Calculated properties

Compound & Space group & System & observed & Theory & Remark & Result \\
\hline
tetragonal Pt5SnP & P4/mmm, tetragonal & (100) facet, Pt3P-terminated, with Pt2Sn beneath & - & DFT-r2SCAN & - & vacuum work function 5.3 eV \\
monoclinic CrSbSe4 & C2/m, monoclinic & - & - & r2SCAN+rVV10 & - & layer thickness d (between outermost atomic centres) 3.10 Å; repeat distance per layer in the bulk 5.97 Å; minimum interatomic separation between neighbouring layers 3.61 Å \\
Au3Zn2 & C2/m & - & - & DFT-HSE06 & - & computed band gap 0.0 eV \\
cubic ZnS(110) with a TaN(10-11) (P-62m) overlayer & - & - & - & r2SCAN+rVV10 & - & minimum atom–atom distance between film and substrate 1.97 Å; dipole-induced potential shift at the interface -0.273 eV \\
monoclinic Y2Ni2In3 & C2/m, monoclinic & - & - & DFT-r2SCAN & - & Y 4d partial density of states at the Fermi level per eV per Y atom 1.09; Ni 3d partial density of states at the Fermi level per eV per Ni atom 0.67; In 5s partial density of states at the Fermi level per eV per In atom 0.044; In 5p partial density of states at the Fermi level per eV per In atom 0.50 \\
NaRuCl6 & R-3m & - & - & r2SCAN+rVV10 & - & principal component of the electric field gradient at the sodium site -0.53 ×10²¹ V/m²; electric field gradient asymmetry η at the sodium nucleus 0.00; magnitude of C_Q(Na) 1.34 MHz; Na NQR frequency ν_NQR (highest line) 0.672 MHz; principal component of the electric field gradient at the ruthenium site 0.89 ×10²¹ V/m²; electric field gradient asymmetry η at the ruthenium nucleus 0.00 \\
tetragonal MgSnBi2 & I-42d, tetragonal & at 6 GPa & - & DFT-HSE06 & - & computed min. direct gap 0.291 eV \\
monoclinic Sr2PdZrO6 & P21/c, monoclinic & n-type carriers & - & HSE06+SOC & - & maximum S²σ/τ at 300 K 37 ×10¹⁰ W/(m K² s); maximum S²σ/τ at 600 K 68 ×10¹⁰ W/(m K² s); maximum S²σ/τ at 900 K 92 ×10¹⁰ W/(m K² s) \\
BaNiBr6 & R-3m & - & - & DFT-r2SCAN & - & ΔH_f -1.2 eV atom⁻¹ \\
monoclinic diindium triselenide (In2Se3) & C2/m, monoclinic & - & In2Se3 (R-3m): volume 27.85 Å³/atom (diffraction) & r2SCAN+rVV10 & - & cell volume per atom 26 Å^3/atom \\
trigonal CaScCu2Ge2 & P-3m1, trigonal & - & - & DFT-r2SCAN & - & modulus of elasticity in shear 50.4 GPa; Young's modulus 125 GPa; Poisson ratio 0.24; density 5.44 g/cc; K 75.2 GPa; universal anisotropy 0.79 \\
orthorhombic Zr5Ru6Al & Immm, orthorhombic & - & - & DFT-r2SCAN & metallic, and in good metals electrons carry most of the heat & Pugh's ratio B/G 2.06; longitudinal wave velocity 5.96 km/s; shear wave velocity 3.23 km/s; mean sound speed 3.61 km/s; T_D 420 K; κ_L,min 1.1 W/m-K \\
orthorhombic Nb14RhPt & Cmmm, orthorhombic & - & - & DFT-r2SCAN & - & unscreened Drude ħω_p 5.36 eV; minimum unscreened plasma energy over polarizations 4.67 eV; first (lowest) plasmon energy 11.30 eV; −ε_1/ε_2 at 633 nm 0.44; solar absorptance of an opaque sample 30 %; VLT (10 nm film) 18 % \\
27R-SiC & R3m & interstitial Li, in the growth that favours it most & - & r2SCAN with HSE06 band edges & - & E_f(q = +1, E_F = E_VBM) -0.12 eV; E_f(q = 0, E_F = E_VBM) 2.74 eV \\
monoclinic Ba2AlTe4 & P21/m, monoclinic & - & - & r2SCAN+rVV10 & - & DOS at the Fermi level (SOC included) 0.07 per eV per atom \\
cubic TiOS & P213, cubic & - & - & DFT-r2SCAN & - & aa component of the lattice thermal conductivity tensor at 300 K (BTE with r2SCAN force constants) 9.08 W/m-K; lattice thermal cond. κ_latt ∥ b (T = 300 K, r2SCAN, Boltzmann eq.) 9.08 W/m-K; lattice thermal conductivity κ_L in the c direction at 300 K from the phonon BTE with the r2SCAN functional 9.08 W/m-K; phonon MFP at 50% of cumulative κ_L at 300 K from the Boltzmann transport equation with r2SCAN 25.5 nm; Tr(κ_L)/3 of the isotopically pure material at 300 K (BTE, r2SCAN functional) 9.17 W/m-K; four-phonon contribution to the total scattering rate of heat-carrying phonons at 300 K (BTE, r2SCAN) 2.5 % \\
WMoNi2P4 & P-6m2 & - & - & DFT-r2SCAN & - & principal component of the electric field gradient at the tungsten site -10.1 ×10²¹ V/m²; electric field gradient asymmetry η at the tungsten nucleus 0.00; principal component of the electric field gradient at the molybdenum site -1.87 ×10²¹ V/m²; electric field gradient asymmetry η at the molybdenum nucleus 0.00; magnitude of C_Q(Mo) 0.993 MHz; Mo NQR frequency ν_NQR (highest line) 0.298 MHz \\
Ta8Mn7In5 & P4/mmm & - & - & DFT-r2SCAN & - & ΔH_f 0.0 eV atom⁻¹ \\
α-Al2O3 & R-3c & N on O's site next to N on O's site & - & PBE0 & N_O–N_O(+4) may not be converged; the host may rearrange around N_O–N_O(+4) & E_b for (N(O)–N(O))^•••• formed from N(O)^•• + N(O)^•• (energy released on pairing) 2.23 eV \\
tetragonal Cd2AsBr & I-42d, tetragonal & - & - & r2SCAN+rVV10 shifted to the HSE06 gap & - & computed optical absorption onset relative to E_g 0.12 eV; energy at which direct absorption first reaches 10 per micrometre 2.59 eV; direct optical absorption coefficient α at λ = 589 nm 6.6 per μm; ideal solar conversion efficiency of a 0.5 micron thick PV cell without phonon-assisted absorption 28.8 % \\
inverse spinel zinc orthostannate & Imma, orthorhombic & tin vacancy, in the growth that favours it most & - & r2SCAN with HSE06 band edges & further charges may be stable & defect formation energy E^f for a mid-gap Fermi level 6.16 eV \\
hexagonal Ca2Ni6P3 & P-62m, hexagonal & - & - & DFT-r2SCAN & - & ε_2^inter(0.5 eV) 58; ε_2^inter(0.75 eV) 39; ε_2^inter(1 eV) 38; ε_2^inter(1.25 eV) 32; ε_2^inter(1.5 eV) 29; ε_2^inter(2 eV) 19 \\
amorphous HfO2 covered by crystalline VAlC2 & - & - & - & r2SCAN with HSE06 band edges & a learned potential made the glass; doubtful & E_F − E_v at the interface 4.466 eV \\
orthorhombic Ba4MnRuO8 & Cmmm, orthorhombic & - & - & r2SCAN+U and HSE06 & - & wavenumber of the highest-lying longitudinal polar phonon 641 1/cm \\